First-principles data

Formula & Space group & Case & Theory & Result & experiment \\
\hline
Ti₃Co₃GeSi₂ & P6̄2m & - & SevenNet-l3i5 (machine-learned potential) & lowest optical-branch frequency at the BZ center (negative for an imaginary mode) 105.6 1/cm & - \\
cubic strontium chloride & - & - & PET-OMAD-S+D3(BJ) (machine-learned potential) & compression modulus 42 GPa & bulk modulus 34.3 GPa (195 K, from ultrasonic pulse-echo elastic constants) \\
tantalum phosphide & P6̄m2 & - & DFT-PBEsol & calculated density 11.37 g/cm3; mean nearest-neighbour distance 2.518 Å; cell parameter a 3.283 Å; cell length c 3.316 Å; average P-site bond length (6 nearest neighbors) 2.518 Å & TaP (α): density 11.04 g/cm³ (X-ray) \\
Sr3WN4 & P-421c & gap: own, wavelength: 589, thickness: 500 & DFT-r2SCAN & computed absorption onset offset E_onset − E_g 0.22 eV; computed Kane energy at the minimum direct band gap 0.26 eV; n at 589 nm 2.59; refractive-index anisotropy at 589 nm 0.072 & - \\
FePdPt & Imm2 & - & DFT-r2SCAN & volume per atom 14.3 Å^3/atom & - \\
Ba₄H₄ICl₃ & P4mm & - & DD-r2SCANH with spin-orbit coupling & smallest vertical gap relative to the band gap E_g, both from DD-r2SCANH 0.00 eV & - \\
C & R-3m & -1.5% biaxial strain in the (0001) plane & rev-vdW-DF2 & ε_zz (z normal to the (0001) plane) -0.393 % & - \\
hexagonal-diamond Ge & P63/mmc & - & PET-OMAD-S (machine-learned potential) & G_VRH 41.87 GPa; Hill Young's modulus E_H 102.0 GPa; C11 119.8 GPa; C12 33.95 GPa; C13 26.67 GPa; C33 129.0 GPa & Ge (Fd-3m): shear modulus 54.6 GPa, Young's modulus 133 GPa (polycrystal, 298 K) \\